First-principles data

compound & space group & system & theory & remark & result & expt. \\
\hline
orthorhombic W-Cr-Co-Ir compound WCrCoIr & Pmmm, #47 & - & DFT-r2SCAN & - & PDOS(EF) of tungsten 5d orbitals per eV per atom of W 0.55; PDOS(EF) of chromium 3d orbitals per eV per atom of Cr 0.93; PDOS(EF) of cobalt 3d orbitals per eV per atom of Co 0.77; PDOS(EF) of iridium 5d orbitals per eV per atom of Ir 0.48 & - \\
C15 Laves phase Pd2Ba & - & electron transport & r²SCAN + SOC & The undoped crystal's own electrons and holes change the coefficient by 10 μV/K or more up to 10²¹ per cm³ at 300 K, up to 10²¹ at 600 K and up to 10²¹ at 900 K, and the second set's often at heavier doping and lower temperature too. Those values hang on the overlap, and on giving electrons and holes the same relaxation time. HSE06 gives these bands no gap & Seebeck coefficient (1e+18 cm⁻³ doping, 300 K) -28 μV/K; Seebeck coefficient (1e+19 cm⁻³ doping, 300 K) -28 μV/K; Seebeck coefficient (1e+20 cm⁻³ doping, 300 K) -30 μV/K; Seebeck coefficient (1e+21 cm⁻³ doping, 300 K) -31 μV/K & - \\
Ta3WB4 & Pm & - & DFT-r2SCAN & - & ε1 at 633 nm 1.3; Im(ε) at 633 nm 20 & - \\
tetragonal Sr-Pt-Ag-Sn compound Sr2PtAg3Sn4 & P-4m2, #115 & - & DFT-r2SCAN & - & absorptive part of the interband relative permittivity at 3 eV 9.3; absorptive part of the interband relative permittivity at 5 eV 5.6 & - \\
tetragonal Nb-V-Mo compound NbVMo & I4mm, #107 & - & DFT-r2SCAN & - & bulk modulus K 206 GPa & NbVMo (alloy, Im-3m): bulk modulus 223.1 GPa (from elastic constants measured by in-situ neutron diffraction) \\
orthorhombic zinc titanium oxide ZnTi2O4 & Cmcm, #63 & - & GFN1-xTB (tight binding) & - & volume per atom 10.7 Å^3/atom & - \\
rhombohedral zinc rhodium fluoride ZnRhF6 & R-3, #148 & - & vdW-DF-C09 & - & N(E) within ~0.2 eV of EF 0.820 states/eV per atom; near-EF spin polarization -91.98 %; maximum local spin moment 0.624 μ_B & - \\
trigonal strontium tungsten oxide SrW2O6 & P-31m, #162 & using the CaW2O6 cell parameters & DFT-PBEsol & - & N(E) within ~0.2 eV of EF 0.814 states/eV per atom & - \\
tetragonal La-Pt-Ag-Ga compound La2Pt4AgGa3 & P-4m2, #115 & - & DFT-r2SCAN & - & color coordinate L* 74; CIE 1976 a* coordinate 7; b* 7; chroma C* 10 & - \\
LaLuCu2O2S2 & P4mm & - & DFT-r2SCAN & - & volume per atom 15.7 Å^3/atom & - \\
hexagonal hafnium molybdenum phosphide HfMo6P4 & P-6m2, #187 & P = 6 GPa & HSEsol & - & computed band gap 0.00 eV & - \\
rhombohedral K7N12Cl & R-3, #148 & - & DFT-r2SCAN & - & PDOS(EF) of nitrogen 2p orbitals per eV per atom of N 0.61; PDOS(EF) of chlorine 3p orbitals per eV per atom of Cl 0.005 & - \\